Simulation summary

We ran PET-OMAD-S (machine-learned potential) on SrMgIn$_2$Zn$_2$ [P$\bar{3}$m1, No. 164] and found that its bulk modulus B is 42 GPa.
When La4Ni3Rh [Pmm2] is calculated with r2SCAN meta-GGA, the bulk modulus B is 61 GPa.
When x-Ca$_2$SiO$_4$ [P2$_1$/c, No. 14] is calculated with r2SCAN meta-GGA, the bulk modulus B is 78 GPa.
We ran r2SCAN+rVV10 on La$_8$SnBi$_5$ [I$\bar{4}$, No. 82] and found that its bulk modulus B is 53 GPa.
When VW$_2$CN$_2$ [Amm2, No. 38] is calculated with PET-OMAD-S (machine-learned potential), the bulk modulus B is 346 GPa.
We ran r2SCAN meta-GGA on CuScSeS [C2/m, No. 12] and found that its bulk modulus B is 69 GPa.
When lithium niobate-type MgTiO$_3$ is calculated with SevenNet-l3i5 (machine-learned potential), the bulk modulus B is 154 GPa. Experimentally, MgTiO3 (R-3) has a bulk modulus of 161 GPa (single crystal, high-pressure single-crystal X-ray diffraction).
We ran r2SCAN+rVV10, Reuss's bound, as under hydrostatic pressure on gray As [R-3m] and found that its bulk modulus B is 28 GPa. In the lab, it shows a bulk modulus of 41.2 GPa (single crystal, single-crystal X-ray diffraction in helium at room temperature).
When Mn2BN [P-6m2] is calculated with r2SCAN meta-GGA, the bulk modulus B is 346 GPa.
We ran r2SCAN meta-GGA on MgCu$_2$Au$_2$ [C2/m, No. 12] and found that its bulk modulus B is 126 GPa.
When ZrSn$_2$O$_6$ [Cmmm, No. 65] is calculated with r2SCAN meta-GGA, the bulk modulus B is 208 GPa.
We ran r2SCAN meta-GGA on Cu$_2$Au$_4$Zn$_3$ [C2/m, No. 12] and found that its bulk modulus B is 138 GPa.
We ran r2SCAN meta-GGA on BaPd$_8$P$_4$ [I4/m, No. 87] and found that its bulk modulus B is 133 GPa.
When Ca$_5$MgFe$_4$(CO$_2$)$_2$(CO$_3$)$_{12}$ [P$\bar{1}$, No. 2] is calculated with r2SCAN+U, the bulk modulus B is 35 GPa.
When La3GaO [C2/m] is calculated with MACE-MPA-0 (machine-learned potential), the bulk modulus B is 28 GPa.
We ran DFT (PBEsol) on Mg$_5$Se$_4$Te [R3m, No. 160] and found that its bulk modulus B is 45 GPa.